Calculated properties

- triclinic BiSn₃In₃ (space group P1̄, triclinic): r2SCAN density of states at the Fermi energy 0.48 per eV per atom
- PMCA SnZnCu₂S₄: r2SCAN computed band gap Eg 0.2 eV
- tetragonal In₄As₂PSb (space group I4̄, tetragonal): r2SCAN lowest zone-centre optic mode frequency (negative when imaginary) 52.21 cm-1
- hexagonal GaPtMn (space group P6₃/mmc, hexagonal): OFR2 volume 15 Å³/atom [observed: volume = 15.08 Å³/atom (diffraction)]
- rhombohedral Ni₂S₃O₁₂ (space group R3̄, rhombohedral): r2SCAN+U maximum local spin magnetic moment μ_spin within a sphere 1.78 Bohr magnetons
- tetragonal Ag₂La₂O₂TeSe (space group P4mm, tetragonal), at 300 K: r2SCAN median speed of heat-carrying phonons along the highest-κ direction 1.7 km/s, median lifetime of phonons carrying heat along the best-conducting direction 1.1 ps
- tetragonal Al₃GaAu₂ (space group P4̄m2, tetragonal): r2SCAN 450 nm reflectance 47 %, 550 nm reflectance 27 %, 633 nm reflectance 58 %, 650 nm reflectance 64 %
- ScPd2AgGa2 (space group P-3m1): r2SCAN avg. Bader charge (Sc) 1.63 e, avg. Bader charge (Pd) -0.90 e, avg. Bader charge (Ag) -0.19 e, avg. Bader charge (Ga) 0.18 e
- NaTi2(AsO4)3 (space group R-3c): r2SCAN O 2p orbital occupancy per atom 5.0, occupied O 2p band center relative to the valence band maximum -2.49 eV
- monoclinic Pd₃NiZrHf₂As₄ (space group Pm, monoclinic): r2SCAN Pd 4d orbital occupancy per atom 9.2, occupied Pd 4d band centre relative to EF -3.79 eV, As 4s orbital occupancy per atom 1.5, occupied As 4s band centre relative to EF -12.16 eV, As 4p orbital occupancy per atom 3.7, occupied As 4p band centre relative to EF -4.26 eV
- MnPd12Sn3 (space group P4/mmm): r2SCAN density of states at the Fermi energy 0.50 per eV per atom
- tetragonal MoLa₂O₆ (space group I4₁/acd, tetragonal), at 300 K: r2SCAN heat-carrier mean free path (median) 11 nm, median group velocity vg of the heat carriers 2.6 km/s, median phonon lifetime (heat-carrying modes) 5.1 ps
- monoclinic Al₂Cu₂Te₃S (space group C2, monoclinic), at 300 K: r2SCAN+rVV10 lattice thermal conductivity κL of an individual 100 nm crystallite along the a axis 3.1 W/m·K, κL along b in a single 100 nm grain 3.2 W/m·K, single-grain lattice thermal conductivity κl (c axis, 100 nm grain) 3.2 W/m·K
- rhombohedral Mg₄Se₃S (space group R3m, rhombohedral): r2SCAN+rVV10 and r2SCAN strongest IR peak position 283 cm-1, maximum IR mode intensity 892 km/mol, total infrared absorption intensity 2461 km/mol, maximum polar LO phonon wavenumber 396 cm-1
- CN2S2Cl2 (space group P21/m): r2SCAN+rVV10 formation enthalpy 0.1 eV atom⁻¹
- hexagonal SnRhYb (space group P6̄2m, hexagonal), (101̄0) face, top layer Yb, then Rh: r2SCAN average surface stress (fxx + fyy)/2 (positive in tension) 0.9 N/m
- tetragonal PuBiYO₂ (space group I4mm, tetragonal): r2SCAN volume magnetization μ0M 0.55 T, Fermi-level spin polarization 73 %
- cubic SnSc₃O (space group Pm3̄m, cubic): PBEsol volume 17 Å³/atom
- hexagonal NbNaS₂ (space group P6₃/mmc, hexagonal): r2SCAN shifted to the HSE06 gap computed absorption onset relative to the band gap 0.65 eV, photon energy at which the direct absorption coefficient reaches 10 μm⁻¹ 1.79 eV, limiting efficiency of a 0.5-micrometre-thick solar cell based on the direct absorption spectrum 15.2 %
- bilayer with WTeS on top of W₀.₅Mo₀.₅Se₂: HSE06 with r2SCAN's spin-orbit shift computed energy gap of W0.5Mo0.5Se2 1.76 eV, computed energy gap of WTeS 1.65 eV
- orthorhombic ZrGeTeSe₃ (space group Cmc2₁, orthorhombic): r2SCAN+SOC VB spin splitting 5 meV, coefficient α of the SOC-induced valence-band spin splitting 0.18 eV Å, energy separation of the spin-split conduction bands 0.00 meV
- Fm-3m TiN(100) on P63/mmc BN(0001): r2SCAN+rVV10 smallest cross-interface atomic separation 3.30 Å, interface dipole Δ 0.39 eV
- rhombohedral Ag₂KSbCl₆ (space group R3̄, rhombohedral): PET-MAD-S 1.6 (machine-learned potential) lowest zone-centre optic mode frequency (negative when imaginary) 33.48 cm-1
- Sn(100) deposited on YTaO₄(010): r2SCAN+rVV10 (remark: this method failed a lab check: a work of adhesion's change between two substrates) interfacial work of separation 0.39 J/m2, interfacial work of adhesion (bounded above by 2γ of the metal) 0.39 J/m2, Young contact angle θY 110 °